Computed values

Formula; Space group; Case; Functional; Volume [Å³ per atom]; measured
Fe-Rh compound Fe4Rh; I4/m; -; r²SCAN; 12.4; -
FrCuUSe3; Cmcm; -; r2SCAN+rVV10; 29.7; -
La4HfN5; I4; -; r²SCAN; 17.1; -
Hg2ZnSeTe2; I-4m2; -; r²SCAN; 31.1; -
In2Ga2As3Sb; P3m1; at 1.5 GPa; SevenNet-0 (machine-learned potential); 27.4; -
molybdenum nitride Mo2N; R-3m; -; r²SCAN; 12.0; Mo2N (I41/amd): volume = 11.76 Å³/atom (diffraction)
Y-Ni-Sn compound YNi2Sn; Fm-3m; -; r²SCAN; 16.7; -
tungsten oxide WO3; Pbcn; -1% biaxial strain in the (001) plane; GGA-PBEsol; 13.5; unstrained WO3 (P21/c): volume = 13.22 Å³/atom (diffraction)
tungsten hafnium molybdenum sulfide WHfMo2S8; P-6m2; -; rVV10; 19.5; -
ScMnRuH6; F-43m; -; r²SCAN; 8.0; -
B3AsO6; P212121; -; r2SCAN+rVV10; 12.9; -
AgHg2BSe4; I-4; -; r2SCAN+rVV10; 23.7; -
Nd-Pt compound Nd7Pt3; P63mc; -; r²SCAN; 29.0; -
Na5NpO6; C2/m; +0.75% biaxial strain in the (100) plane; r2SCAN+D3(BJ)+SOC; 12.6; unstrained Na5NpO6 (C2/m): volume = 13.07 Å³/atom (298 K, diffraction)
palladium indium selenide Pd2InSe3; P-3m1; -; r2SCAN+rVV10; 20.7; -
Sm3(BO3)S3; P-1; -; r²SCAN; 17.4; -